## cubic K<sub>2</sub>SiF<sub>6</sub> (111)/palmierite-type Ba<sub>3</sub>P<sub>2</sub>O<sub>8</sub> (0001) heterojunction
r2SCAN+rVV10 with HSE06 band edges results
valence offset (film less substrate): -3.54 eV
conduction offset (film less substrate): -0.397 eV

## Ga5As3P2 (Imm2), light: lamp, lifetime: 1, gap: HSE06, bands: semilocal
AMSET (on r2SCAN's bands) results
mobility of electrons in the cell: 4020.7 cm²/(V s)
mobility of holes in the cell: 370.5 cm²/(V s)

## C14H8N2O2 (P21/c)
r2SCAN+rVV10 results
gap slope with pressure: -90.2 meV/GPa
computed gap slope with log volume: 1.12 eV
computed least direct gap slope with log volume: 0.79 eV
hydrostatic bulk modulus: 12.4 GPa

## HgIn (R-3m)
r²SCAN results
mean Bader charge (Hg): -0.42 e
mean Bader charge (In): 0.42 e

## Ag<sub>3</sub>(AsO<sub>4</sub>)<sub>2</sub> (P2<sub>1</sub>/c)
r²SCAN results
volume: 13.6 Å³ per atom

## Ir<sub>7</sub>Rh<sub>2</sub> (P-31m)
HSE results
lowest optical phonon at the zone centre (negative if imaginary): 102.1 cm⁻¹

## AuInSb(11-20) (P3m1), 12.2 Å film
HSE results
remark: doubtful: it includes the strain energy of another functional's geometry
surface energy: 0.49 J/m²

## La<sub>6</sub>Ni<sub>6</sub>P<sub>17</sub>(100) (I-43m), terminated by 4 P, with LaP<sub>2</sub> beneath
r²SCAN results
work function: 4.69 eV

## SrMgAg5 (I-4m2), (100) surface, 10.8 Å film
MS-B86bl results
remark: doubtful: it includes the strain energy of another functional's geometry
surface energy: 0.81 J/m²

## HgSnAs<sub>2</sub> (I-42d)
r2SCAN+rVV10 results
states at the Fermi level: 0.005 per eV per atom

## Sc<sub>3</sub>RuLiAg (I4/mmm)
PET-OMat-S (machine-learned potential) results
transverse speed of sound in a polycrystal: 2.446 km/s
elastic Debye temperature: 304.6 K

## R-3m AgScO2(0001) on P-4m2 AlInP2(100) [zincblende (110)], fit 2
r2SCAN+rVV10 with HSE06 band edges results
valence offset (film less substrate): -1.26 eV
conduction offset (film less substrate): 0.0770 eV

## Te (tellurium) (Pm-3m), at 1.5 GPa
HSE12s results
computed band gap: 0.00 eV
observed: Te (P3121) at ambient pressure: band gap = 0.33 eV (298 K)

## Hf<sub>3</sub>TiZn<sub>8</sub> (P3m1)
r²SCAN results
volume: 15.8 Å³ per atom

## BaPdS2 (Cmcm), interstitial S
HSE results
transition level above valence band (+2/0): 0.01 eV
transition level below conduction band (+2/0): 1.18 eV

## kesterite-type copper zinc tin selenide
BLYP+D3 results
volume: 23.5 Å³ per atom
observed: Cu2ZnSnSe4 (I-42m): volume = 22.93 Å³/atom (diffraction)